- NiAs-type ScTe (P6_3/mmc), isolated Si impurity: r2SCAN+rVV10 (remark: it replaces Te; with a chemical potential of -2.6 eV for the replaced atom) heat of solution from its element -1.70 eV
- triclinic C12H11ClN4O4 (P-1): r2SCAN+rVV10 electrons per atom (filled shells, C 2p) 2.6, band centre from the valence band top (filled shells, C 2p) -5.08 eV, electrons per atom (filled shells, H 1s) 0.6, band centre from the valence band top (filled shells, H 1s) -6.01 eV, electrons per atom (filled shells, O 2p) 4.5, band centre from the valence band top (filled shells, O 2p) -3.80 eV
- antifluorite Rb2Te (Fm-3m): r2SCAN+rVV10 bulk over shear modulus 2.54, longitudinal sound speed 2.51 km/s, transverse sound speed 1.27 km/s, mean sound speed 1.43 km/s, Debye temperature 115 K, minimum lattice thermal conductivity 0.21 W/(m K)
- monoclinic OsCuO4 (P2/c): HSE06 sizes of the largest moments within atomic spheres (Os) 0.77 μB, sizes of the largest moments within atomic spheres (Cu) 0.71 μB
- hexagonal InTe (P6_3/mmc): r2SCAN+rVV10 theoretical least direct gap with spin-orbit coupling 0.73 eV; vs measured: InTe (P63/mmc): band gap 2.1 eV (film, 1 layer, scanning tunnelling spectroscopy)
- Ba2ZrO4 (001) [I4/mmm] with a WN (10-10) [P-6m2] overlayer: r2SCAN+rVV10 with HSE06 band edges (remark: this method failed a lab check: a barrier's change between two metals on one substrate) electron barrier 0.491 eV, hole barrier 4.12 eV
- InClBr2 (Cm): HSE06+BSE binding energy of the lowest direct exciton 0.910 eV, energy of the lowest bright exciton 3.220 eV, refractive index at 589 nm with excitons 2.084
- 2H-MoTe2 (P6_3/mmc), H_i, in the growth regime where the defect forms most readily: r2SCAN+rVV10 with HSE06 band edges formation energy with Fermi level at valence band top (charge +1) 0.47 eV, formation energy with Fermi level at valence band top (charge 0) 1.50 eV, formation energy with Fermi level at valence band top (charge -1) 2.70 eV
- rhombohedral BiSr2SbO6 (R-3): SevenNet-0 (machine-learned potential) lowest optical phonon at the zone centre (negative if imaginary) 78.41 cm⁻¹
- TmNiSb (110) [F-43m]/K3Bi (10-10) [P6_3/mmc]: r2SCAN+rVV10 work of separation 0.69 J/m², shortest distance across 2.79 Å, interface dipole 2.18 eV
- hexagonal Nb4MnS8 (P6_3/mmc): r2SCAN bulk modulus 67 GPa
- Nb2BP (P63/mmc): r2SCAN colour CIELAB (L*) 74, colour CIELAB (a*) 1, colour CIELAB (b*) 0.00, colour CIELAB (C*) 1
- Ba2CdAs2 (Cmc21): r2SCAN+rVV10 switching barrier upper bound 90.8 meV/atom, polar well depth upper bound 90.8 meV/atom, ideal switching field upper bound 70.2 MV/cm, non-polar reference's energy above the crystal 90.8 meV/atom
- hexagonal Fe2Se3O9 (P6_3/m), neutral V_Fe, Fe-rich limit: r2SCAN+U change of net moment 4 μB
- delafossite GaAgO2 (R-3m): B3LYP isotropic shear modulus 50.3 GPa, isotropic Young's modulus 135 GPa, isotropic Poisson's ratio 0.343, elastic constant C11 233 GPa, elastic constant C12 88.9 GPa, elastic constant C13 66.6 GPa
- CaCu3Al5 (Cmcm): r2SCAN mean Bader basin volume (Ca) 15.5 Å³, mean Bader basin volume (Cu) 26.8 Å³, mean Bader basin volume (Al) 11.7 Å³
- orthorhombic CuHf2Ge4 (Cmcm), (150) surface: r2SCAN+rVV10 work function 4.64 eV
- rhombohedral ZnGe2Se (R3m), temperature: 300, grain: 20: Boltzmann equation in PET-MAD, on a structure that the potential relaxed and DFT didn't mean lattice thermal conductivity in grains of 20 nm at 300 K by the Boltzmann equation in a learned potential 4.32 W/(m K)
- monoclinic Ga3InN4 (Cm): r2SCAN isochoric specific heat at 298 K 0.381 J/(g K)
- hexagonal Au3AgMg5 (P6_3/mcm): r2SCAN interband ε2 (0.5 eV) 120, interband ε2 (0.75 eV) 69, interband ε2 (1 eV) 52, interband ε2 (1.25 eV) 31, interband ε2 (1.5 eV) 21, interband ε2 (2 eV) 8.8
- α-PbO (P4/nmm), C on O's site: HSE06 (remark: further charges may be stable) zero phonon line (electron capture at charge +3) 1.12 eV, relaxation energy (electron capture at charge +3) 0.44 eV, mean phonon energy (electron capture at charge +3) 64 meV, classical barrier to nonradiative capture (electron capture at charge +3) 0.26 eV, emission peak if radiative (electron capture at charge +3) 0.68 eV, emission width at 300 K (electron capture at charge +3) 0.43 eV
- monoclinic NiZn5O6 (C2/m), +4.5% shear, axes [100] and [010]: HSE06 (remark: without LO-TO splitting) highest zone-center phonon frequency 544 cm-1
- monoclinic VNbGe4 (C2/m): r2SCAN mean Bader basin volume (Nb) 14.4 Å³, mean Bader basin volume (V) 10.9 Å³, mean Bader basin volume (Ge) 16.8 Å³
- orthorhombic Zn2NCl (Pna2_1): r2SCAN (remark: has imaginary modes; without LO-TO splitting) highest zone-center phonon frequency 726 cm-1
- amorphous Zn52Ga29W19 oxide: r2SCAN with HSE06's shift (remark: a learned potential made the glass) refractive index at 633 nm 1.974
- Al4SeS5 (Cm): r2SCAN+D3(BJ) highest zone-centre vibration of the computed cell 541.0 cm⁻¹, energy of mixing from Al2Se3 and Al2S3 in the P3m1 structure 1.141 meV/atom
- triclinic C20H16Cl2N4O8Pt (P-1): r2SCAN+rVV10 shear modulus 6.8 GPa, Young's modulus 18.0 GPa, Poisson ratio 0.33, density 2.31 g/cm³, hydrostatic bulk modulus 16.6 GPa, universal anisotropy index 7.5
- rhombohedral Ga3In2N3Sb2 (R3m): r2SCAN+SOC volume 18.7 Å³/atom
- trigonal CaBa2Te3 (P-3m1), V_Ca, in the growth regime where the defect forms most readily: r2SCAN+rVV10 with HSE06 band edges formation energy with Fermi level at valence band top (charge +2) 1.39 eV, formation energy with Fermi level at valence band top (charge +1) 2.26 eV, formation energy with Fermi level at valence band top (charge 0) 2.48 eV, formation energy with Fermi level at valence band top (charge -1) 2.76 eV, formation energy with Fermi level at valence band top (charge -2) 3.56 eV
- hexagonal Sn2MnZr3Hf3 (P-62m): r2SCAN nearest neighbours (Zr–Mn) 2.64 Å, nearest neighbours (Hf–Sn) 3.02 Å
- tetragonal In2S2Se (I4_1md): PBEsol lowest optical phonon at the zone centre (negative if imaginary) 34.93 cm⁻¹, mean electronic relative permittivity 5.214, mean lattice thermal conductivity at 300 K 1.086 W/(m K), lattice thermal conductivity across the c axis at 300 K 1.151 W/(m K), lattice thermal conductivity along the c axis at 300 K 0.957 W/(m K), mean lattice thermal conductivity at 300 K with a single isotope of each element 1.089 W/(m K)
- SrCaBiSbO6 (R3): vdW-DF3-opt2 volume 14.6 Å³/atom